r2SCAN predicts that Zn<sub>9</sub>Au<sub>2</sub>Ag<sub>3</sub> (C2/m) has an unscreened free-carrier plasma energy ħω_p of 6.42 eV, a lowest principal unscreened plasma frequency of 5.53 eV, an energy of the lowest-lying plasmon of 11.29 eV, a −ε<sub>1</sub>/ε<sub>2</sub> at 633 nm of 0.83, a solar energy absorption of an opaque layer of 24 % and a fraction of daylight transmitted by a 10-nm-thick film of 19 %.
r2SCAN predicts that InAu<sub>3</sub>Mg<sub>2</sub>Y<sub>3</sub> (010) (Amm2) (top layer half a layer of Mg, then Au and, on the other side, top layer half a layer of Mg, then YAuIn) has an average surface energy of 1.22 J/m² and an isotropic part of the mean tensile surface stress of 1.0 N/m.
r2SCAN gives PaCsGeO<sub>5</sub> (C2/c) a hull distance of 37 meV atom⁻¹, a cohesive energy of 5.87 eV atom⁻¹, a crystallographic density D<sub>x</sub> of 6.08 g/cm3 and an energy of formation including the spin-orbit interaction of -2.739 eV atom⁻¹.
r2SCAN gives VBaN<sub>3</sub> (P2<sub>1</sub>/m) a number of 5p electrons per barium atom in filled states of 5.9, an occupied Ba 5p band centre relative to E<sub>F</sub> of -13.46 eV, a number of 3d electrons per vanadium atom in filled states of 3.4, an occupied V 3d band centre relative to E<sub>F</sub> of -3.90 eV, a number of 2p electrons per nitrogen atom in filled states of 3.9 and an occupied N 2p band centre relative to E<sub>F</sub> of -4.77 eV.
HSE06 predicts that WMnCa<sub>2</sub>O<sub>6</sub> (P2<sub>1</sub>/c) has a highest Mn on-site moment magnitude within atom-centered spheres of 4.21 μ_B. In experiments on WMnCa2O6 (P21/c), the ordered moment is 4.91 μB (for Mn, 1.9 K, neutron powder diffraction).
r2SCAN gives CuYSe<sub>2</sub> (201) (C2/m) (top layer CuSe, then Y) a mean of the two principal surface stresses (tension positive) of 0.1 N/m.
HSE06+BSE predicts that Rb2SeCl6 (Fm-3m) has an E<sub>B</sub> of the lowest-lying direct exciton of 1.064 eV and an energy of the lowest optically active exciton of 2.709 eV.
r2SCAN+U predicts that NiS3O9 (Cc) has a mean Bader charge on nickel atoms of 1.50 e, a mean Bader charge on sulfur atoms of 3.52 e and a mean Bader charge on oxygen atoms of -1.34 e.
r2SCAN gives Pd2In2Bi (P4/mbm) a plasma frequency ω<sub>p</sub> of 5.95 eV, a Fermi-surface rms average of v<sub>F</sub> of 8.90 ×10⁵ m/s, an interconnect figure of merit ρλ of 13.5 ×10⁻¹⁶ Ω m², a smallest intraband plasma frequency of 5.71 eV, a largest principal plasma frequency of 6.41 eV and a ρ × λ (best axis) of 12.0 ×10⁻¹⁶ Ω m².
r2SCAN predicts that ZnIr<sub>2</sub>V (P4/mmm) has an unscreened free-carrier plasma energy ħω_p of 6.61 eV, a lowest principal unscreened plasma frequency of 6.45 eV, an energy of the lowest-lying plasmon of 13.21 eV, a −ε<sub>1</sub>/ε<sub>2</sub> at 633 nm of 0.15, a solar energy absorption of an opaque layer of 37 % and a fraction of daylight transmitted by a 10-nm-thick film of 19 %.
r2SCAN gives SnPdCa (P-62m) a number of 4d electrons per palladium atom in filled states of 9.5, an occupied Pd 4d band centre relative to E<sub>F</sub> of -3.22 eV, a number of 5s electrons per tin atom in filled states of 1.6, an occupied Sn 5s band centre relative to E<sub>F</sub> of -7.39 eV, a number of 5p electrons per tin atom in filled states of 3.2 and an occupied Sn 5p band centre relative to E<sub>F</sub> of -2.62 eV.
HSE06 predicts that TiNa<sub>2</sub>Tl<sub>2</sub>Te<sub>4</sub> (C222) has an E<sub>form</sub> of -0.68 eV atom⁻¹.
r2SCAN gives Ca<sub>3</sub>GeS<sub>4</sub> (Pmm2) an electron effective mass m<sub>e</sub>* along the c direction of 0.25 m₀, an electron effective mass along [100] of 0.47 m₀ and an electron effective mass along [010] of 7.8 m₀.
r2SCAN+rVV10 predicts that Ba2ZnAs2 (P21/c) has a cell volume per atom of 31.9 Å^3/atom. In the lab, Ba2ZnAs2 (Ibam) shows a volume of 30.14 Å³/atom (200 K, diffraction).
r2SCAN+rVV10 predicts that a neutral vacancy on the O sublattice in Zn<sub>2</sub>AgBO<sub>4</sub> (I-42m) (under oxygen-rich conditions) has a ΔE<sub>f</sub> of 3.76 eV.
r2SCAN predicts that BaSi<sub>2</sub>P<sub>2</sub> (P4<sub>2</sub>mc) (remark: signs depend on the cell's orientation) has an electronic contribution to the Pockels coefficient r<sub>33</sub> of -2.80 pm/V, an electronic contribution to the Pockels coefficient r<sub>51</sub> of -0.48 pm/V and an electronic contribution to the Pockels coefficient r<sub>13</sub> of -0.43 pm/V.
r2SCAN+rVV10 predicts that amorphous SbSe (atomic ratio Sb:Se = 50:50) (remark: a learned potential made the glass) has an ε<sub>∞</sub> of 13.8 and a static relative permittivity of 30.5.
r2SCAN gives Sn<sub>4</sub>Ba<sub>3</sub>Ge<sub>2</sub> (C2/m) a bulk elastic modulus of 40 GPa.
r2SCAN gives AlO(OH) (Pmn21) (remark: without LO-TO splitting) a top zone-centre optical mode of 2734 cm^-1. In experiments on AlO(OH) (boehmite, orthorhombic, Cmc21), the highest zone-centre phonon is 3290 cm⁻¹ (powder, 300 K, FTIR).
r2SCAN gives PtZr<sub>2</sub>Si (Amm2) an ε″ (interband, 3 eV) of 13 and an ε″ (interband, 5 eV) of 11.
PBEsol predicts that Al<sub>3</sub>NiCoPdHf<sub>3</sub> (P-6) has an E<sub>form</sub> of -0.70 eV atom⁻¹.
r2SCAN gives GaScSr<sub>2</sub>O<sub>5</sub> (Ima2) an E<sub>form</sub> of -3.08 eV atom⁻¹.
r2SCAN+U shifted to the HSE06 gap gives KCr<sub>3</sub>S<sub>2</sub>O<sub>14</sub>H<sub>6</sub> (R-3m) a long-wavelength refractive index of 1.71, a high-frequency relative permittivity of 2.92, a 589 nm refractive index of 1.73, a Δn (long-wavelength limit) of 0.024, a double refraction for 589 nm light of 0.027 and a V<sub>d</sub> of 50.
r2SCAN with HSE06 band edges gives interstitial Sb in Cu3SbSe3 (Pnma) (remark: further charges may be stable) an ε(+/3+) − E<sub>v</sub> of 0.23 eV, an E<sub>c</sub> − ε(+/3+) of 1.09 eV, an ε(0/+) − E<sub>v</sub> of 0.58 eV, a donor ionization energy (0/+) of 0.73 eV, an acceptor ionization energy (−/0) of 0.68 eV and an E<sub>c</sub> − ε(−/0) of 0.64 eV.
r2SCAN+rVV10 shifted to the HSE06 gap gives C12H20O2 (P21) a long-wavelength refractive index of 1.64, a high-frequency relative permittivity of 2.69, a 589 nm refractive index of 1.66, a Δn (long-wavelength limit) of 0.045, a double refraction for 589 nm light of 0.052 and a V<sub>d</sub> of 45.
r2SCAN predicts that IrPdAcO<sub>6</sub> (P-31c) has a cell volume per atom of 14.2 Å^3/atom.
MS0 predicts that LiBGeS4 (I-4) has a hole effective mass m<sub>h</sub>* harmonically averaged over directions of 0.665 m₀.
r2SCAN+rVV10 predicts that GaSiTe (R-3m) has a cell volume per atom of 26.6 Å^3/atom.
r2SCAN predicts that Tl<sub>2</sub>Pd<sub>3</sub>Se<sub>2</sub> (R-3m) has a Pd-4d N(E<sub>F</sub>) per eV per Pd atom of 0.48, a Tl-6s N(E<sub>F</sub>) per eV per Tl atom of 0.25, a Tl-6p N(E<sub>F</sub>) per eV per Tl atom of 0.16 and a Se-4p N(E<sub>F</sub>) per eV per Se atom of 0.55.
r2SCAN gives AuPO<sub>4</sub> (C2/c) (300 K) an upper cut-off frequency enclosing 50% of the integrated spectral thermal conductivity κ(ω) for 100 nm grains of 68 cm^-1 and an upper cut-off frequency enclosing 90% of the integrated spectral thermal conductivity κ(ω) for 100 nm grains of 179 cm^-1.
r2SCAN predicts that Pd<sub>6</sub>CrTe (P4/mmm) has a number of 3d electrons per chromium atom in filled states of 4.8, an occupied Cr 3d band centre relative to E<sub>F</sub> of -1.71 eV, a number of 4d electrons per palladium atom in filled states of 9.3, an occupied Pd 4d band centre relative to E<sub>F</sub> of -2.71 eV, a number of 5s electrons per tellurium atom in filled states of 1.8 and an occupied Te 5s band centre relative to E<sub>F</sub> of -12.36 eV.
r2SCAN+rVV10 predicts that I23 Bi12GeO20(100) on P21/c TaON(100) has a work of interfacial separation of 1.18 J/m², a shortest interatomic distance across the interface of 1.83 Å and an interface dipole potential step ΔV of -1.44 eV.